Computed values

SCAN predicts that In2GaN3 (P-3m1) has a computed smallest direct gap of 0.973 eV.
hybrid DFT (HSE06) gives KGaGe2Se6 (P1, No. 1) a computed band gap Eg of 2.66 eV.
DFT (r2SCAN) gives TlFeSe2 (C2/m, No. 12) an average volume per atom of 27.2 Å3/atom. Experiment gives TlFeSe2 (C2/m) a volume of 25.75 Å³/atom (diffraction).
an estimate of Eu²⁺'s light (r2SCAN+U ΔSCF and a learned potential's force constants, scaled to measurement) predicts that SrAl2S4 (Cccm) has an estimated energy of the Eu(II) 5d → 4f emission transition of 2.70 eV.
hybrid DFT (HSE06) predicts that sphalerite ZnTe (-2.4% biaxial strain parallel to (001)) has a computed smallest direct gap of 2.280 eV. Measurements on unstrained ZnTe (sphalerite, F-43m) find a band gap of 2.25 eV (at Γ).
PBE+D3(BJ) gives a two-dimensional (2D) nanosheet of Sb6STe8 (C2/m, No. 12) (thickness of 2 layers) an energy of cleavage of 0.44 J m-2.
DFT (PBEsol) predicts that GaBPSb (P3m1, No. 156) (under 6 GPa pressure) has a lowest zone-center optical phonon frequency (negative if imaginary) of 67.12 cm-1, a lattice thermal conductivity at 300 K, averaged over x, y and z of 75.08 W m⁻¹ K⁻¹, a lattice thermal conductivity perpendicular to the c axis at 300 K of 83.52 W m⁻¹ K⁻¹, a c-axis phonon thermal conductivity κph at T = 300 K of 58.19 W m⁻¹ K⁻¹ and an average lattice thermal conductivity of the isotopically pure crystal at 300 K of 78.62 W m⁻¹ K⁻¹.
the RPA on formation and cohesion (on PBEsol's orbitals) gives CrB-type YGe (Cmcm) a ΔEf^RPA of -0.96 eV atom⁻¹ and a cohesive energy E_coh from ACFDT-RPA of 4.80 eV atom⁻¹.
r2SCAN gives germanium alloyed with 25% silicon and grown at 900 °C with 10^19 gallium atoms per cubic centimeter a log₁₀(p/cm⁻³) of 19.00 and a supersaturation expressed as a chemical potential difference of -0.828 eV.
r2SCAN+rVV10 predicts that KAg2PSe4 (I-42m, No. 121) has an average volume per atom of 25.3 Å3/atom.
DFT (PBEsol) gives Zn2SSe (P3m1) (-1% biaxial strain in the (0001) plane) an average volume per atom of 20.4 Å3/atom.
optB88-vdW gives C54 TiSi2 (under 6 GPa pressure) an average volume per atom of 13.9 Å3/atom. In experiments on TiSi2 (Fddd) at ambient pressure, the volume is 14.14 Å³/atom (diffraction).
DFT (r2SCAN) gives K2PdAs2 (Cmcm) a largest local moment of 0.10 μ_B, a saturation magnetization of 0.04 T, a magnitude of the spin polarization at the Fermi level of 39 % and an energy by which FM order is favored over the best competing order of 8 meV per magnetic atom.
TASK gives Sr2AlAsO6 (Fm-3m, No. 225) a computed difference between the minimum direct gap and the fundamental gap with the TASK functional of 0.00 eV.
HSE06@PBE gives Hf substituting for Zr in ZrO2 (P42/nmc) (1 in 8) a computed largest eigenvalue gap in the neighborhood of the Fermi level of 6.125 eV and a computed E_LUMO − E_HOMO of 6.125 eV. When undoped ZrO2 (tetragonal, P42/nmc) is measured, the band gap is 5.8 eV.
DFT (r2SCAN) predicts that Li5SbO5 (C2/m) (remark: doubtful: it includes the strain energy of another functional's geometry) has a heat of formation of -2.11 eV atom⁻¹.
DFT (r2SCAN) predicts that rhombohedral PbZrO3 (R3m, No. 160) has a heat of formation of -2.71 eV atom⁻¹.
DFT (PBEsol) gives wurtzite ZnS (-3% biaxial strain parallel to (11-20)) a hole effective mass mh* harmonically averaged over directions of 0.448 m_e, a Voigt–Reuss–Hill shear modulus of 32.37 GPa, a Hill-averaged Young's modulus of 86.75 GPa, an energy relative to the unstrained structure of 16.18 meV/atom and an average in-plane stress (σxx + σyy)/2 (tensile > 0) of -4.049 GPa. As measured, unstrained ZnS (P63mc) has a hole mass of 1.4 m_e (along c, top), a shear modulus of 33.3 GPa (single crystal) and a Young's modulus of 87.3 GPa (single crystal).
PET-OMAD-S (machine-learned potential) predicts that In2AlN3 (P-3m1, No. 164) has a C44 of 108.9 GPa, a polycrystalline Poisson's ratio ν (Hill average) of 0.246, a polycrystalline longitudinal elastic wave velocity vl of 6.781 km s⁻¹, a transverse wave speed cT in a polycrystalline solid of 3.934 km s⁻¹ and a Debye temperature (elastic) of 582.2 K.
DFT (r2SCAN) predicts that LaPdHg (P-62m, No. 189) has a crystallographic density Dx of 10.38 g/cm^3, a decomposition energy ΔEd (compound minus competing phases) of -20 meV/atom, an atomisation energy per atom of 3.62 eV atom⁻¹ and a density of states at the Fermi level of 0.70 per eV per atom.
MACE-MPA-0 (machine-learned potential) predicts that Ti2IrAl (P4/mmm, No. 123) (remark: doubtful: it relaxed to a cell whose proportions differ from the given one's by over 8%) has a lowest zone-center optical phonon frequency (negative if imaginary) of 108.7 cm-1.
hybrid DFT (HSE06) gives YS2 (P21/c) a total magnetic moment per atom of 0.00 μB/atom.
r2SCAN+rVV10 predicts that KCl3 (Pa-3, No. 205) has an EST(h⁺) of 1.00 eV, a position of the hole polaron level relative to the valence band edge of 2.28 eV and a hole hopping activation energy Ea of 0.10 eV.
hybrid DFT (HSE06) gives Ba2(O2)F2 (C2/m) a computed Eg^dir of 5.06 eV.
DFT (r2SCAN) predicts that WPtGe2 (Fm-3m, No. 225) has a C44 of 49.49 GPa, an intraband plasma frequency ωp (isotropic average) of 5.139 eV, a ρ0λ averaged over transport directions of 15.56 10⁻¹⁶ Ω m², a polycrystalline Poisson's ratio ν (Hill average) of 0.343, a polycrystalline longitudinal elastic wave velocity vl of 4.496 km s⁻¹ and a transverse wave speed cT in a polycrystalline solid of 2.196 km s⁻¹.
r2SCAN, for the best-conducting or the mean polarisation predicts that PdTl2 (I4/mcm, No. 140) has a lowest plasmon resonance energy (max-conductivity or avg. polarization) of 11.13 eV.
hybrid DFT (HSE06) predicts that LiLaTiO4 (I-4, No. 82) has a computed band gap Eg of 5.70 eV.
PBEsol with the coupling to phonons predicts that LaThBeSi3 (Imm2, No. 44) has a γ of 7.20 mJ/(mol K²).
hybrid DFT (HSE06) predicts that Cs2CuTaSe4 (C2) has a computed Eg^dir of 2.91 eV.
r2SCAN+rVV10 gives Hg4ZrCl6 (P-31m, No. 162) a total magnetic moment per atom of 0.00 μB/atom.
DFT-LDA predicts that SiC (P-6m2, No. 187) has a lowest zone-center optical phonon frequency (negative if imaginary) of 70.70 cm-1.
RPBE predicts that a neutral Ge vacancy (site 1 of 7) in Ge7Si (P3m1) (32-atom cell, Si-rich) has a formation energy of 2.27 eV.